Simulation summary

| Formula | Symmetry | Functional | Remark | Result | observed |
|---|---|---|---|---|---|
| Ca2InMoO6 | C2/m | r²SCAN+U | - | theoretical least direct gap 1.36 eV | - |
| AgF2 | Cmce | DFT-HSE06 | - | theoretical least direct gap 2.74 eV | AgF2 (alpha-AgF2, Pbca): band gap = 2.2 eV (ceramic, spectroscopic ellipsometry) |
| Ca₂ZrO₄ | #55 | DFT-HSE06 | - | theoretical least direct gap 5.47 eV | - |
| Rb₂PdSe₂ | #71 | DFT-HSE06 | - | theoretical least direct gap 2.48 eV; theoretical band gap with spin-orbit coupling 1.82 eV | - |
| Li₄BeN₂ | #166 | DFT-HSE06 | - | theoretical least direct gap 3.59 eV; theoretical band gap with spin-orbit coupling 3.03 eV | - |
| LaEuAl₃O₇ | #4 | DFT-HSE06 | - | theoretical least direct gap 2.11 eV | - |
| Cs2MgBe2S4 | C2/m | DFT-HSE06 | - | theoretical least direct gap 3.81 eV; theoretical band gap with spin-orbit coupling 3.80 eV | - |
| Li₂V₃SbO₈ | #166 | DFT-HSE06 | - | theoretical least direct gap 3.01 eV; theoretical band gap with spin-orbit coupling 3.00 eV | - |
| Tl₂AgAlCl₆ | #164 | r²SCAN+rVV10 | - | theoretical least direct gap 3.66 eV; theoretical band gap with spin-orbit coupling 3.40 eV | - |
| KTl₂InF₆ | #87 | DFT-HSE06 | - | theoretical least direct gap 5.19 eV; theoretical band gap with spin-orbit coupling 5.01 eV; theoretical least direct gap with spin-orbit coupling 5.01 eV | - |
| K6H2ClF3 | C2/m | DFT-HSE06 | - | theoretical least direct gap 5.05 eV; theoretical band gap with spin-orbit coupling 4.84 eV | - |
| Fr₂KTmCl₆ | #225 | DFT-HSE06 | 4f levels left out | theoretical least direct gap 6.43 eV; theoretical band gap with spin-orbit coupling 6.40 eV; theoretical least direct gap with spin-orbit coupling 6.40 eV | - |
| Mg₂Zr₂(TeO₆)(BO₃)₂ | #146 | DFT-r2SCAN | - | theoretical least direct gap 4.25 eV | - |
| NaHgPO₄ | #63 | DFT-HSE06 | - | theoretical least direct gap 3.63 eV; theoretical band gap with spin-orbit coupling 3.27 eV; theoretical least direct gap with spin-orbit coupling 3.64 eV | - |
| V2O5 | P4/n | r²SCAN+rVV10 | - | theoretical least direct gap 1.64 eV | V2O5 (Pmmn): smallest direct gap = 2.3 eV (powder, diffuse reflectance) |
| PtSnP | P21/c | DFT-HSE06 | - | theoretical least direct gap 0.71 eV; theoretical band gap with spin-orbit coupling 0.16 eV; theoretical least direct gap with spin-orbit coupling 0.68 eV | - |